DFT results

r2SCAN predicts that Ba3Ca2(PO4)3F (space group P63/m) has a magnitude of the Ca quadrupole coupling constant of 3.28 MHz, a position of the highest-frequency peak in the calcium NQR spectrum of 0.702 MHz, an electric field gradient (EFG) Vzz at phosphorus nuclei of 0.39 ×10²¹ V/m², an EFG asymmetry parameter η at the P site of 0.55, an electric field gradient (EFG) Vzz at fluorine nuclei of 0.64 ×10²¹ V/m² and an EFG asymmetry parameter η at the F site of 0.00.
r2SCAN gives ScZr₄Pt₅Sn₅ (space group No. 160) a mean imaginary part of the interband dielectric function from 800 to 2500 nm of 3.7.
r2SCAN predicts that LiSi₂N₃ (space group No. 144) has a volumetric mass density of 3.02 g/cm³, a formation energy ΔEcp relative to the most competing phases of 13 meV/atom and a cohesive energy of 5.52 eV/atom.
r²SCAN+rVV10 gives SrCuBr3 (space group Pna21) a calculated smallest direct band-gap energy Eg,dir of 2.91 eV.
PBEsol gives calcite CaCO3 (space group R-3c) (remark: without LO-TO splitting) an ω_max(Γ) of 1432 cm⁻¹. Measurements on CaCO3 (calcite, R-3c) find a highest zone-centre phonon of 1440 cm⁻¹ (powder, film, micro-Raman).
r²SCAN+rVV10 predicts that C₁₀H₁₂Br₄CoN₂ (space group No. 2) has a magnetic moment per atom of 0.1 μB per atom.
MACE-MPA-0 (machine-learned potential) gives a neutral Al-on-W antisite defect (AlW) (next to 12 Al) in TiW₂Al₅ (space group No. 123) (32-atom cell, from the pure elements) a ΔEf of 0.8 eV.
HSE06 gives F incorporated on the O sublattice (FO) in Hf₂ON₂ (space group No. 1) (site 1a at 0.52 0.99 0.7) a (+1/0) thermodynamic transition level above the valence band edge of 3.15 eV and a (+1/0) thermodynamic transition level below the conduction band edge of 0.01 eV.
r²SCAN+D3(BJ) gives 4H-zinc sulphide (+6.75% shear strain between [1-100] and [11-20]) an E(ε) − E(0) of 9.486 meV/atom and a τ_shear of 2.335 GPa.
r²SCAN+rVV10 predicts that germanium-antimony-selenium glass (7 at.% Ge, 32 at.% Sb and 61 at.% Se) (remark: a learned potential made the glass; its conductivities tend to be high) has a Cahill–Pohl κ_min at 300 K of 0.25 W/(m K), a high-temperature minimum thermal conductivity (Cahill model) of 0.26 W/(m K), a longitudinal sound velocity of 2.20 km s⁻¹ and a transverse sound speed cT of 1.16 km s⁻¹.
PBEsol gives La3NbO7 (space group Cmcm) a calculated smallest valence-to-conduction band gap at the same k-point of 3.046 eV.
r2SCAN predicts that La₂N₂Se (space group No. 15) (at 300 K) has a third-order anharmonic force in classically sampled thermal configurations as a percent of the harmonic force of 16, a Γ_4ph as a percentage of Γ_total for heat-carrying phonons of 9 and a percentage of κ_lat carried by phonon coherences of 5.